Simulation summary

At the r²SCAN level, Ba₂Mg₇ (R3̄m, #166) shows a calculated band gap E_g of 0.00 eV.
According to RS-DDH, ScBr₂I (C2/m, #12) (+1.2% equibiaxial strain in (001)) has a calculated band gap E_g of 4.33 eV.
At the r²SCAN level, TaNb4Mn4P4 (I4/m) shows a calculated band gap E_g of 0.00 eV.
In the lab, Nb2PdS5 (C2/m) shows a band gap of 0 eV (a metal, no gap). According to r²SCAN, Nb₂PdS₅ (C2/m, #12) has a calculated band gap E_g of 0.00 eV.
At the r2SCAN+U level, MgMnF₆ (R3̄, #148) shows a calculated band gap E_g of 3.56 eV.
At the HSE level, C₅H₆O₄Zn (P2/c, #13) shows a calculated band gap E_g of 6.76 eV.
At the HSE level, Li₂CuNiF₆ (P2₁/c, #14) shows a calculated band gap E_g of 4.54 eV.
In the lab, unstrained MgSiO3 (enstatite, Pbca) shows a band gap of 8.8 eV (300 K, normal-incidence specular reflectance). According to HSE, akimotoite (MgSiO₃) (R3̄, #148) (uniaxial [11̄00] strain of +0.75%) has a calculated band gap E_g of 8.06 eV.
At the r2SCAN+SOC level, InGa2AuAs4 (Pmm2) shows a calculated band gap E_g of 0.00 eV.
At the HSE level, Y₂Ag₃ScTe₆ (C2/m, #12) shows a calculated band gap E_g of 1.17 eV.
According to evGW0@r2SCAN, F (P2₁/c, #14) has a calculated band gap E_g of 11.27 eV.
At the HSE level, Mg₃ZnO₄ (Cm, #8) shows a calculated band gap E_g of 4.32 eV.